{"formula": "AgAlxGa1−xSe2 (x = 0.5)", "sg": "I-42d", "case": "random solid solution", "xc": "r2SCAN", "mean separation between nearest-neighbor aluminum and selenium atoms [Å]": 2.40, "mean separation between nearest-neighbor gallium and selenium atoms [Å]": 2.42}
{"formula": "AlSbTeZn", "sg": "R3m", "case": "excess electron self-trapped as a small polaron", "xc": "r²SCAN+rVV10", "remark": "no self-trapped carrier was found", "stabilisation energy of the self-trapped state [eV]": 0.00}
{"formula": "C12H8Cl5NO", "sg": "P-1", "xc": "r²SCAN+rVV10", "effective mass mn* for electrons 10° away from the a axis [m_e]": 5.4, "electron effective mass me* at 10° to [01−1] [m_e]": 9.4, "electron effective mass me* at 23° to [111] [m_e]": 14}
{"formula": "La4Mg", "sg": "I4/mmm", "xc": "r2SCAN", "crystal density [g/cm^3]": 5.38, "energy above the convex hull of competing phases [meV per atom]": -14, "E_coh per atom [eV atom⁻¹]": 3.55, "density of states at the Fermi level [per eV per atom]": 0.90}
{"formula": "Cm(OH)2Br", "sg": "P21/m", "xc": "HSE06", "computed minimum vertical gap between the valence and conduction bands [eV]": 5.48, "computed fundamental gap including spin–orbit effects [eV]": 5.09}
{"formula": "zinc-blende InP", "sg": "F-43m", "case": "interstitial Pt, in the growth that favours it most", "xc": "r²SCAN+rVV10 with HSE06 band edges", "remark": "further charges may be stable", "formation energy at the VBM for charge state +2 [eV]": 2.22, "formation energy at the VBM for charge state +1 [eV]": 2.33, "formation energy at the VBM for charge state 0 [eV]": 2.79}
{"formula": "Mg2O4Ti", "sg": "P4_122", "case": "(110)-oriented surface", "xc": "r2SCAN", "remark": "on (110), next to Mg and O", "activation barrier Ea for H2(ads) dissociation calculated with the r2SCAN functional [eV]": 0.61, "Ea(H2(g) dissociative adsorption, r2SCAN) [eV]": 0.475, "ETS(H2 dissociation, r²SCAN) [eV]": 0.48}
{"formula": "Pd2ZrSn", "sg": "Fm-3m", "xc": "LAK", "ΔEf [eV atom⁻¹]": -0.61}
{"formula": "cubic HfW2 (110)/orthorhombic Ca2Ga2O5 (010) stack", "xc": "r²SCAN+rVV10", "minimum distance across the interface d_min [Å]": 1.99, "potential step due to the interface dipole [eV]": 0.38}
{"formula": "CaIrO6Si", "sg": "P-31c", "xc": "r2SCAN", "DOS effective mass md* of the conduction band [m_e]": 3.2, "NC (300 K) [per cm³]": 1.5e+20, "gap to the next-higher conduction band in the same spin channel [eV]": 0.00, "effective hole mass [m_e]": 4.5, "effective hole mass for density of states calculations [m_e]": 4.4, "effective density of states in the valence band at 300 K [per cm³]": 2.3e+20}
{"formula": "AsB4P2Sb", "sg": "P3m1", "xc": "PBEsol", "average volume per atom [A^3/atom]": 13.5}
{"formula": "CoMn2Zn", "sg": "P4mm", "case": "biaxially strained by +1.5% in the (100) plane, cell otherwise fixed", "xc": "rev-vdW-DF2", "computed E_gap [eV]": 0.00}
{"formula": "BeO3Zn2", "sg": "Imm2", "case": "temperature: 300 K", "xc": "r2SCAN", "100 × F_cubic/F_harmonic at classical thermal displacements": 18, "percentage contribution of four-phonon processes to the scattering of heat-carrying phonons": 6, "wave-like tunneling share of κL in percent": 1}
{"formula": "delafossite CoO2Pd", "sg": "R-3m", "case": "+3.6% shear deformation between [11-20] and [0001]", "observed": "unstrained CoO2Pd (delafossite, R-3m): band gap 0 eV (metallic, no gap)", "xc": "revTPSS", "computed E_gap [eV]": 0.00}
{"formula": "Al4GeIr", "sg": "I4_1/amd", "xc": "r2SCAN", "bulk resistivity at room temperature [micro-ohm cm]": 17.0}
{"formula": "BIn2P3", "sg": "Imm2", "xc": "PBEsol", "remark": "without LO-TO splitting", "ω_max(Γ) [1/cm]": 689}
{"formula": "Al2Ga3N3P2", "sg": "R3m", "case": "in the unit cell of Ga3Al2N3As2", "xc": "TASK", "density of states within about 0.2 eV of the Fermi energy [states/eV per atom]": 0.045}
{"formula": "F6PdY", "sg": "P-1", "xc": "r2SCAN", "hole mass 23° off the a-axis [m_e]": 9.9, "effective mass of holes at 3° to the c-axis [m_e]": 33}
{"formula": "IrCo5", "sg": "P-62m", "case": "+1.2% shear strain between [1-100] and [0001]", "xc": "PBEsol", "mean NN distance [Å]": 2.472, "distance from cobalt to the closest atom in its first coordination shell [Å]": 2.466, "maximum first-shell Co–neighbour separation r_max [Å]": 2.571}
{"formula": "Ag6LaY2", "sg": "P6/mmm", "xc": "r2SCAN", "La 5d projected DOS at the Fermi level (states/eV per La atom)": 1.53, "La 4f projected DOS at the Fermi level (states/eV per La atom)": 0.18, "Y 4d projected DOS at the Fermi level (states/eV per Y atom)": 1.27, "Ag 4d projected DOS at the Fermi level (states/eV per Ag atom)": 0.046}
{"formula": "AsCsNaTl", "sg": "Imm2", "xc": "r²SCAN+rVV10", "hole effective mass along the c axis [m_e]": 0.21, "hole effective mass along the a axis [m_e]": 1.3, "hole effective mass along [010] [m_e]": 1.9}
{"formula": "Fe3Ni", "sg": "R-3m", "xc": "r2SCAN", "speed of sound (shear waves, polycrystal) [km s⁻¹]": 3.232, "Debye characteristic temperature from elastic data [K]": 476.6}
{"formula": "BaO5SnSr2", "sg": "Immm", "xc": "HSE06", "computed minimum vertical gap between the valence and conduction bands [eV]": 4.40, "computed fundamental gap including spin–orbit effects [eV]": 4.32, "computed spin-orbit-corrected direct band-gap energy [eV]": 4.41}
{"formula": "Ca2CrMoO6", "sg": "P2_1/c", "xc": "r²SCAN+U", "average Bader volume per Ca atom [Å^3]": 11.3, "average Bader volume per Cr atom [Å^3]": 7.6, "average Bader volume per Mo atom [Å^3]": 9.1, "average Bader volume per O atom [Å^3]": 12.3}